crystal; symmetry; system; observed; method; remark; result
Pt3AgP; C2/m; -; -; DFT (r2SCAN); -; heat of formation -0.3 eV/atom
Ba2CuZn3Ge4; P-4m2; -; -; DFT (r2SCAN); -; "V_zz(Ba) 2.60 ×10²¹ V/m²; Ba-site field-gradient asymmetry parameter 0.96; Ba quadrupolar coupling magnitude 14.8 MHz; highest pure quadrupole resonance frequency of barium 8.47 MHz; V_zz(Cu) -0.43 ×10²¹ V/m²; Cu-site field-gradient asymmetry parameter 0.00"
CaMgIrGe2; I-4m2; -; -; DFT (r2SCAN); -; "mean atoms-in-molecules (AIM) basin volume for Ca 13.8 Å³; mean atoms-in-molecules (AIM) basin volume for Mg 5.5 Å³; mean atoms-in-molecules (AIM) basin volume for Ir 27.5 Å³; mean atoms-in-molecules (AIM) basin volume for Ge 23.9 Å³"
MgZn3O4; Pmn21; Al on Mg's site; -; hybrid DFT (HSE06); -; "(+/0) CTL above the VBM 3.15 eV; donor ionization energy (+/0) 0.06 eV"
Nb2S; P4/nmm; -; -; r2SCAN+rVV10; -; heat of formation -0.8 eV/atom
Y3Sc2Sn3; P6_3/mcm; -; -; DFT (r2SCAN); -; heat of formation -0.8 eV/atom
Ti5Co2; C2/c; -; -; DFT (r2SCAN); -; electronic density of states at the Fermi level N(E_F) 0.48 per eV per atom
Sc6BiSb2As3; C2/m; -; -; DFT (r2SCAN); -; density of states at the Fermi level with spin-orbit coupling 0.16 per eV per atom
Ag16Hg7PdGe8S32; P1; -; -; r2SCANh; -; magnetic moment 0.0 Bohr magnetons per atom
ZnWN2; P6_3/mmc; hydrogen interstitial, growth conditions giving the lowest defect formation energy; -; r2SCAN with HSE06 band edges; -; "formation energy at the VBM for charge state +1 2.31 eV; formation energy at the VBM for charge state 0 3.26 eV; formation energy at the VBM for charge state -1 4.25 eV"
Na2CdGe2S6; Cc; -; volume = 23.93 Å³/atom (293 K, diffraction); DFT (r2SCAN); -; volume per atom 24 A^3/atom
Ga6PAs5; Cm; (010) slab, 17.9 Å thick layer; -; PBEsol+D3(BJ); -; E_vac − E_CBM 4.1 eV
ZrCoIrGa; F-43m; -; -; DFT (r2SCAN); -; "gallium 4s occupation number per atom 1.2; DOS-weighted average of E − E_F over occupied Ga 4s states -7.54 eV; gallium 4p occupation number per atom 2.5; DOS-weighted average of E − E_F over occupied Ga 4p states -3.67 eV"
CoCd4Po5; I-4; -; -; r2SCAN+rVV10 shifted to the HSE06 gap; -; "refractive index in the long-wavelength limit 3.34; ion-clamped dielectric constant 11.1; refractive index at 589 nm 3.15; optical birefringence (λ → ∞) 0.008; Δn at 589 nm 0.019; threshold energy for direct absorption of 1 per micrometer 0.76 eV"
Li3TaSSe3; R3m; -; -; r2SCAN0; -; volume per atom 30 A^3/atom
RbTlSe5; Cm; -; -; r2SCAN+rVV10; -; "CB effective mass m_e* at 11° from the a* direction 0.19 m0; conduction-band effective mass at 11° from the c axis 0.57 m0; electron effective mass along [010] 0.67 m0"
NiZr2S4; Fd-3m; -; -; DFT (r2SCAN); -; electronic density of states at the Fermi level N(E_F) 0.22 per eV per atom
Ba2Cu2Zn3; C2/m; -; -; DFT (r2SCAN); -; stiffness matrix element C46 7.5 GPa
BaZn3Sn4O12; Im-3; Dy on Ba's site; -; r2SCAN with HSE06 band edges; 4f levels left out; "(+/0) CTL above the VBM 2.95 eV; donor ionization energy (+/0) 0.01 eV"
Ta2PtS7; C2/m; -; -; r2SCAN+rVV10; -; "plasma frequency ω_p 0.57 eV; r.m.s. Fermi speed 1.65 ×10⁵ m/s; ρ·λ 270 ×10⁻¹⁶ Ω m²; lowest free-carrier plasma energy 0.30 eV; largest principal plasma frequency 0.73 eV; ρλ along the most favorable axis 175 ×10⁻¹⁶ Ω m²"
La7In; Fm-3m; +4.5% strain applied along the [110] axis; -; MS0; -; volume per atom 34 A^3/atom
MgMn2Pt9; P4/mmm; -; -; DFT (r2SCAN); -; heat of formation -0.6 eV/atom
Ba2AgGa; P4/mmm; -; -; DFT (r2SCAN); -; worst-axis resistivity scaling figure of merit ρ_0 × λ 24.1 ×10⁻¹⁶ Ω m²
MnFe2; Cmcm; -; -; DFT (r2SCAN); -; "plasma frequency ω_p 5.97 eV; r.m.s. Fermi speed 5.36 ×10⁵ m/s; ρ·λ 9.77 ×10⁻¹⁶ Ω m²; lowest free-carrier plasma energy 5.54 eV; largest principal plasma frequency 6.18 eV; ρλ along the most favorable axis 7.86 ×10⁻¹⁶ Ω m²"